First-principles data

r²SCAN run on MnGe (space group P63/mmc, #194) finished: density = 6.50 g cm⁻³, energy relative to competing phases = 30 meV atom⁻¹, cohesive energy = 3.68 eV per atom, D(EF) = 0.27 per eV per atom
r²SCAN run on MgZr5N6 (space group C2/m, #12) finished: Drude plasma energy ħΩ_p = 5.56 eV, rms Fermi velocity ⟨v_F²⟩^(1/2) = 7.31 ×10⁵ m/s, ρλ = 12.3 ×10⁻¹⁶ Ω m², ħω_p,min = 4.56 eV, ωp,max = 6.39 eV, ρλ along the most favorable axis = 9.68 ×10⁻¹⁶ Ω m²
HSE06 run on Cs2Rb2HgSb2 (space group R-3m, #166) finished: lattice parameter along the a axis = 6.403 Å, unit cell dimension c = 31.68 Å, density = 3.900 g cm⁻³, nearest-neighbor distance averaged over all atoms = 3.354 Å, shortest bond length from Sb to its first coordination sphere = 2.671 Å, longest Sb–neighbour distance in the first coordination sphere = 2.671 Å
r²SCAN run on Sr2Pd4Zn3Ge (space group P-4m2, #115) finished: bulk modulus B = 84 GPa
WC run on LiO (space group P-6m2, #187), at 8 gigapascals finished: average volume per atom = 8 Å³/atom; vs experimental value: LiO (P63/mmc) at ambient pressure: volume = 8.37 Å³/atom (diffraction)
r²SCAN run on ScHf3Ru4 (space group Pmmm) finished: rigidity modulus = 101 GPa, modulus of elasticity in tension = 260 GPa, transverse contraction ratio = 0.28, density = 12.2 g cm⁻³, bulk modulus −V(∂P/∂V) = 197 GPa, universal anisotropy = 0.35
r²SCAN run on MnU2N3 (space group Immm, #71) finished: CIELAB lightness L* = 67, a* = -1, b* = 4, C* (CIELAB color) = 4
r²SCAN run on CaBiO3 (space group R3, #146) (remark: without LO-TO splitting) finished: top zone-centre optical mode = 590 1/cm